DFT results

We ran r²SCAN on Ag4Zn2InGa (Cmmm, #65) (+1.5% uniaxial strain along [001], other dimensions held) and found that its lowest zone-centre optic mode frequency (negative when imaginary) is 19.40 cm-1.

We ran LDA on V4AlSn (Cmmm) and found that its B_0 is 171 GPa.

When the (010) surface of Sr3MnN4 (P1) (ending in Sr over Sr and SrN3) is calculated with r²SCAN, the electron work function is 2.31 eV.

When Ba2CaSbO6 (R-3, #148) is calculated with r²SCAN, the ρλ product along the least favorable axis is 36.9 ×10⁻¹⁶ Ω m² and the transport spin polarisation is -100 %.

We ran r2SCAN+rVV10 on a self-localized hole in Rb3Pr3P4S16 (P-1, #2) and found that its E_ST is 0.24 eV, its level energy relative to the VBM (E − E_VBM) is 0.91 eV and its strain energy of the distorted lattice is 0.67 eV.

When Nb2Ni2In (P4/mbm, #127) is calculated with r²SCAN, the ε″ (interband, 0.5 eV) is 49, the ε″ (interband, 0.75 eV) is 44, the ε″ (interband, 1 eV) is 45, the ε″ (interband, 1.25 eV) is 37, the ε″ (interband, 1.5 eV) is 31 and the ε″ (interband, 2 eV) is 29.

We ran SevenNet-l3i5 (machine-learned potential) on TaPt3 (Pm-3m, #221) and found that its lowest zone-centre optic mode frequency (negative when imaginary) is 63.84 cm-1.

We ran HSE06 on Mg3Nb6O11 (P-3m1) (+1.5% biaxial strain in the (10-10) plane) and found that its lattice parameter c is 7.552 Å, its calculated density is 5.622 g/cm3, its nearest-neighbor distance averaged over all atoms is 2.050 Å, its minimum distance from Mg to its nearest neighbors is 2.000 Å, its longest Mg bond length in the first coordination shell is 2.106 Å and its (10-10) out-of-plane strain is -1.082 %. In the lab, unstrained Mg3Nb6O11 (P-3m1) shows a = 6.042, c = 7.468 Å (diffraction).

We ran LDA on Ni2AuZn (P4/mmm, #123) (at 7.5 GPa) and found that its volume per atom is 11.8 Å^3/atom.

We ran HSE06 on La(Hf)–Si(Hf) in hafnon (HfSiO4) (remark: the host may rearrange around Si_Hf(+2)) and found that its binding energy of the complex (p-type limit, E_F = E_v, energy cost of separating the pair) is 0.46 eV.

When CaScS2F (P4/nmm) is calculated with r²SCAN, the m*_DOS (electrons) is 0.98 m₀, the effective density of states at the conduction band edge at 300 K is 2.4e+19 cm^-3, the spacing of the two lowest CBs is 0.52 eV, the hole eff. mass is 1.4 m₀, the hole DOS effective mass is 9.3 m₀ and the effective density of states in the valence band at 300 K is 7.2e+20 cm^-3.

We ran r2SCAN+U on Ba3Nb2MoO9 (P-3m1) and found that its μ_Nb is -0.17 Bohr magnetons and its μ_Mo is 1.58 Bohr magnetons.

When EuAl2As2O7 (R32, #155) is calculated with r²SCAN, the volume per atom is 15.3 Å^3/atom.

We ran r2SCANh on Y16MnGa15O48 (P1, #1) and found that its calculated density is 6.19 g/cm3 and its energy relative to competing phases is 65 meV atom⁻¹.

We ran r2SCAN+rVV10 on non-crystalline niobium tantalum titanium oxide (Nb0.69Ta0.18Ti0.13O2.435) (remark: a learned potential made the glass; the cells have voids) and found that its specific heat capacity in the harmonic approximation at 500 K is 0.531 kJ/(kg K) and its specific heat capacity in the harmonic approximation at 600 K is 0.550 kJ/(kg K).

We ran r²SCAN on the Ta(Nb) defect (3-fold site) in Ba5Nb4O15 (P-3m1, #164) (1 in 4) and found that its theoretical widest band gap in the vicinity of the Fermi level is 3.120 eV and its theoretical energy gap between occupied and unoccupied states is 3.120 eV. Experimentally, undoped Ba5Nb4O15 (P-3m1) has a band gap of 3.59 eV (powder, UV-vis diffuse reflectance).

We ran r²SCAN on BiCuOSe (P4/nmm, #129) and found that its modulus of rigidity (G) is 33.3 GPa, its Young's modulus of elasticity is 88.5 GPa, its Poisson's ratio is 0.33, its calculated density is 8.81 g/cm3, its bulk modulus under hydrostatic loading is 84.5 GPa and its universal anisotropy index (5G_V/G_R + K_V/K_R − 6) is 0.39. In experiments on it, the Young's modulus is 76.5 GPa (298 K), the Poisson's ratio is 0.25, the density is 8.9 g/cm³ (298 K, theoretical density from cell) and the bulk modulus is 83 GPa (powder, synchrotron XRD in diamond anvil cell).

When CaZr3O (Cmcm) is calculated with r²SCAN, the volume per atom is 20.8 Å^3/atom.

When Cs2CdPbO4 (P1, #1) is calculated with PBEsol (remark: doubtful), the reciprocal of the direction-averaged inverse hole effective mass is 2.608 m₀.

When the (211) surface of Zr4PtGa (I422) is calculated with PET-MAD, on structures that it relaxed and DFT didn't (remark: on the ZrPt side of (211), O nearest to Zr, H to Pt), the ΔE‡(H2O* dissociation, MLIP//MLIP) is 0.07 eV and the energy of the H2O dissociation transition state, optimised and evaluated with a machine-learned interatomic potential is -1.16 eV.

When LaMn6GaGe5 (Amm2) is calculated with r²SCAN, the 4s orbital population per Ga atom (occupied states) is 1.4, the centroid of the occupied Ga 4s PDOS (E_F = 0) is -6.50 eV, the 4p orbital population per Ga atom (occupied states) is 2.3, the centroid of the occupied Ga 4p PDOS (E_F = 0) is -3.34 eV, the 4s orbital population per Ge atom (occupied states) is 1.5 and the centroid of the occupied Ge 4s PDOS (E_F = 0) is -8.81 eV.

When Ti3Si2O (C2/m, #12) is calculated with PBEsol, the formation energy from the elements is -1.09 eV/atom.

We ran r²SCAN on Sc3ZrAl4 (Pmma, #51) and found that its formation energy from the elements is -0.46 eV/atom.

We ran r²SCAN on TbAu2Al2 (P4/nmm, #129) and found that its mean Bader atomic volume of terbium is 18.1 Å³, its mean Bader atomic volume of gold is 31.4 Å³ and its mean Bader atomic volume of aluminum is 8.2 Å³.